Computed values

1. A15 Nb3Sb, P = 2 GPa: r2SCAN min. optical phonon freq. at Γ (imag. as negative) 114.5 1/cm, average linear thermal expansion coefficient at 300 K 6.473 10⁻⁶/K, average Grüneisen parameter at 300 K 1.700, heat capacity at constant pressure (300 K) 96.16 J/(mol K), S at 298.15 K 125.12 J/(mol K); vs lab value: Nb0.75Sb0.25 (alloy, Pm-3n) at ambient pressure: heat capacity 24.45 J/(mol K) (300 K, heat-pulse calorimetry)
2. Si7Ge (space group I-42m): r2SCAN min. optical phonon freq. at Γ (imag. as negative) 138.9 1/cm, average linear thermal expansion coefficient at 300 K 2.880 10⁻⁶/K, average Grüneisen parameter at 300 K 0.497, heat capacity at constant pressure (300 K) 161.36 J/(mol K), S at 298.15 K 161.44 J/(mol K)
3. wurtzite magnesium telluride (MgTe): PBEsol min. optical phonon freq. at Γ (imag. as negative) 36.36 1/cm, average linear thermal expansion coefficient at 300 K 3.121 10⁻⁶/K, linear thermal expansivity normal to the c-axis at 300 K 4.333 10⁻⁶/K, average Grüneisen parameter at 300 K 0.291, heat capacity at constant pressure (300 K) 47.02 J/(mol K), S at 298.15 K 78.26 J/(mol K); vs lab value: standard entropy 74.5 J/(mol K) (hexagonal, 298 K)
4. PdCo3Si4 (space group R3, #146): r2SCAN min. optical phonon freq. at Γ (imag. as negative) 141.5 1/cm, average linear thermal expansion coefficient at 300 K 10.10 10⁻⁶/K, average Grüneisen parameter at 300 K 2.113, heat capacity at constant pressure (300 K) 179.52 J/(mol K), S at 298.15 K 187.68 J/(mol K)
5. BaZrN2 (space group P4/nmm, #129): PET-OMAD-S (machine-learned potential) min. optical phonon freq. at Γ (imag. as negative) 69.13 1/cm, average linear thermal expansion coefficient at 300 K 12.65 10⁻⁶/K, average Grüneisen parameter at 300 K 2.025, heat capacity at constant pressure (300 K) 84.48 J/(mol K), S at 298.15 K 107.32 J/(mol K)
6. BaYAgSe3 (space group Cmcm, #63): r2SCAN min. optical phonon freq. at Γ (imag. as negative) 46.46 1/cm, average linear thermal expansion coefficient at 300 K 16.41 10⁻⁶/K, average Grüneisen parameter at 300 K 1.579, heat capacity at constant pressure (300 K) 148.74 J/(mol K), S at 298.15 K 256.02 J/(mol K)
7. Ca2PtAu (space group Fm-3m, #225): r2SCAN min. optical phonon freq. at Γ (imag. as negative) 52.28 1/cm, average linear thermal expansion coefficient at 300 K 18.27 10⁻⁶/K, average Grüneisen parameter at 300 K 1.983, heat capacity at constant pressure (300 K) 100.88 J/(mol K), S at 298.15 K 181.88 J/(mol K)
8. Sc4InN5 (space group I4/m, #87): r2SCAN min. optical phonon freq. at Γ (imag. as negative) 170.7 1/cm, average linear thermal expansion coefficient at 300 K 7.967 10⁻⁶/K, linear thermal expansivity normal to the c-axis at 300 K 7.941 10⁻⁶/K, CTE ∥ c at 300 K 8.018 10⁻⁶/K, average Grüneisen parameter at 300 K 1.803, heat capacity at constant pressure (300 K) 195.2 J/(mol K)
9. ScInAl2N4 (space group I-4, #82): r2SCAN min. optical phonon freq. at Γ (imag. as negative) 193.2 1/cm, average linear thermal expansion coefficient at 300 K 3.159 10⁻⁶/K, average Grüneisen parameter at 300 K 0.729, heat capacity at constant pressure (300 K) 136.80 J/(mol K), S at 298.15 K 115.04 J/(mol K)
10. iridium (Ir) (space group R-3m, #166): PET-OMAD-S (machine-learned potential) min. optical phonon freq. at Γ (imag. as negative) 111.2 1/cm, average linear thermal expansion coefficient at 300 K 7.735 10⁻⁶/K, linear thermal expansivity normal to the c-axis at 300 K 8.054 10⁻⁶/K, CTE ∥ c at 300 K 7.097 10⁻⁶/K, average Grüneisen parameter at 300 K 3.036, heat capacity at constant pressure (300 K) 24.41 J/(mol K); vs lab value: Ir (Fm-3m): linear thermal expansion coefficient 6.8 10⁻⁶/K (293 K), linear thermal expansion coefficient 6.5 10⁻⁶/K (273 to 373 K), Grüneisen parameter 1.97; Ir (fcc, Fm-3m): linear thermal expansion coefficient 6.5 10⁻⁶/K (293 to 373 K), heat capacity 24.9 J/(mol K) (298 K)
11. Nb3Ru (space group Fm-3m): PET-OMAD-S (machine-learned potential) min. optical phonon freq. at Γ (imag. as negative) 187.5 1/cm, average linear thermal expansion coefficient at 300 K 7.085 10⁻⁶/K, average Grüneisen parameter at 300 K 1.781, heat capacity at constant pressure (300 K) 94.88 J/(mol K), S at 298.15 K 123.28 J/(mol K)
12. SnSi3O8 (space group Cmmm): PET-OMAD-S (machine-learned potential) min. optical phonon freq. at Γ (imag. as negative) 170.5 1/cm, average linear thermal expansion coefficient at 300 K 5.066 10⁻⁶/K, average Grüneisen parameter at 300 K 1.296, heat capacity at constant pressure (300 K) 190.2 J/(mol K), S at 298.15 K 135.2 J/(mol K)
13. ScGe2TaO6 (space group Amm2, #38): r2SCAN min. optical phonon freq. at Γ (imag. as negative) 87.78 1/cm, average linear thermal expansion coefficient at 300 K 4.106 10⁻⁶/K, average Grüneisen parameter at 300 K 0.521, heat capacity at constant pressure (300 K) 196.6 J/(mol K), S at 298.15 K 216.4 J/(mol K)
14. Cs2KAlH6 (space group Fm-3m, #225): r2SCAN min. optical phonon freq. at Γ (imag. as negative) 68.05 1/cm, average linear thermal expansion coefficient at 300 K 24.61 10⁻⁶/K, average Grüneisen parameter at 300 K 1.275, heat capacity at constant pressure (300 K) 147.2 J/(mol K), S at 298.15 K 199.0 J/(mol K)
15. NaNbSe2 (space group P63/mmc, #194): PBEsol min. optical phonon freq. at Γ (imag. as negative) 39.94 1/cm, average linear thermal expansion coefficient at 300 K 12.68 10⁻⁶/K, linear thermal expansivity normal to the c-axis at 300 K 9.309 10⁻⁶/K, CTE ∥ c at 300 K 19.43 10⁻⁶/K, average Grüneisen parameter at 300 K 1.330, heat capacity at constant pressure (300 K) 94.44 J/(mol K)
16. Sr2AuSb (space group Fm-3m): LDA min. optical phonon freq. at Γ (imag. as negative) 45.13 1/cm, average linear thermal expansion coefficient at 300 K 18.22 10⁻⁶/K, average Grüneisen parameter at 300 K 1.824, heat capacity at constant pressure (300 K) 101.00 J/(mol K), S at 298.15 K 201.08 J/(mol K)
17. CuAl2Se4 (space group I-42m): r2SCAN min. optical phonon freq. at Γ (imag. as negative) 88.53 1/cm, average linear thermal expansion coefficient at 300 K 8.785 10⁻⁶/K, average Grüneisen parameter at 300 K 0.693, heat capacity at constant pressure (300 K) 163.73 J/(mol K), S at 298.15 K 236.88 J/(mol K)
18. InYAuAg (space group F-43m, #216): PET-OMAD-S (machine-learned potential) min. optical phonon freq. at Γ (imag. as negative) 78.30 1/cm, average linear thermal expansion coefficient at 300 K 17.31 10⁻⁶/K, average Grüneisen parameter at 300 K 2.378, heat capacity at constant pressure (300 K) 101.20 J/(mol K), S at 298.15 K 188.72 J/(mol K)
19. FeB-type hafnium monosilicide (HfSi) (space group Pnma, #62): PBEsol min. optical phonon freq. at Γ (imag. as negative) 111.1 1/cm, average linear thermal expansion coefficient at 300 K 7.226 10⁻⁶/K, average Grüneisen parameter at 300 K 1.593, heat capacity at constant pressure (300 K) 44.78 J/(mol K), S at 298.15 K 53.86 J/(mol K)
20. Pt2Al (space group Fm-3m, #225): PBEsol min. optical phonon freq. at Γ (imag. as negative) 158.7 1/cm, average linear thermal expansion coefficient at 300 K 8.152 10⁻⁶/K, average Grüneisen parameter at 300 K 1.955, heat capacity at constant pressure (300 K) 69.78 J/(mol K), S at 298.15 K 98.67 J/(mol K)
21. D022 titanium trialuminide (TiAl3): PBEsol min. optical phonon freq. at Γ (imag. as negative) 203.1 1/cm, average linear thermal expansion coefficient at 300 K 10.56 10⁻⁶/K, linear thermal expansivity normal to the c-axis at 300 K 10.68 10⁻⁶/K, CTE ∥ c at 300 K 10.34 10⁻⁶/K, average Grüneisen parameter at 300 K 1.496, heat capacity at constant pressure (300 K) 89.92 J/(mol K); vs lab value: linear thermal expansion coefficient 14 10⁻⁶/K, linear thermal expansion coefficient 13.5 10⁻⁶/K, heat capacity 98.38 J/(mol K) (298 K)
22. Sc2AlN3 (space group P-3m1): PET-OMAD-S (machine-learned potential) min. optical phonon freq. at Γ (imag. as negative) 186.9 1/cm, average linear thermal expansion coefficient at 300 K 7.437 10⁻⁶/K, linear thermal expansivity normal to the c-axis at 300 K 7.941 10⁻⁶/K, CTE ∥ c at 300 K 6.430 10⁻⁶/K, average Grüneisen parameter at 300 K 1.652, heat capacity at constant pressure (300 K) 111.24 J/(mol K)
23. LuNiSiN (space group P4/nmm, #129): PBEsol min. optical phonon freq. at Γ (imag. as negative) 99.17 1/cm, average linear thermal expansion coefficient at 300 K 8.842 10⁻⁶/K, average Grüneisen parameter at 300 K 1.643, heat capacity at constant pressure (300 K) 84.04 J/(mol K), S at 298.15 K 95.20 J/(mol K)
24. SiGe (space group P-6m2, #187): r2SCAN min. optical phonon freq. at Γ (imag. as negative) 77.74 1/cm, average linear thermal expansion coefficient at 300 K 4.128 10⁻⁶/K, linear thermal expansivity normal to the c-axis at 300 K 3.927 10⁻⁶/K, CTE ∥ c at 300 K 4.529 10⁻⁶/K, average Grüneisen parameter at 300 K 0.629, heat capacity at constant pressure (300 K) 42.88 J/(mol K)